Calculated properties

compound & symmetry & case & functional & result & lab value \\
\hline
K$_{2}$O$_{7}$U$_{2}$ & P2$_{1}$/m & - & r²SCAN+rVV10 & mass density 6.18 g/cm3; E$_{compound}$ − E$_{competing}$ phases -73 meV per atom; cohesive energy 6.16 eV atom⁻¹ & - \\
NbP & I4$_{1}$md & pressurized to 12 GPa & PET-OMAD-S (machine-learned potential) & arithmetic mean of the Voigt and Reuss shear moduli 108.7 GPa; polycrystalline Young's modulus (Hill) 281.9 GPa; single-crystal elastic constant C11 362.1 GPa; single-crystal elastic constant C12 207.0 GPa; single-crystal elastic constant C13 166.2 GPa; single-crystal elastic constant C33 296.8 GPa & NbP (tetragonal non-centrosymmetric, I41md) at ambient pressure: C11 350 GPa (single crystal, 77 K, ultrasound pulse-echo); NbP (tetragonal, I41md) at ambient pressure: C33 280 GPa (1.8 K, ultrasound pulse-echo with density) \\
Ga$_{3}$Ni & P$\bar{3}$m1 & - & r2SCAN meta-GGA & magnetic moment 0.00 μB per atom & - \\
ordered PtGe$_{0.25}$Si$_{0.75}$ & P2$_{1}$/m & - & DFT-LDA & average DOS within approximately ±0.4 eV of the Fermi level 0.267 states/eV per atom & - \\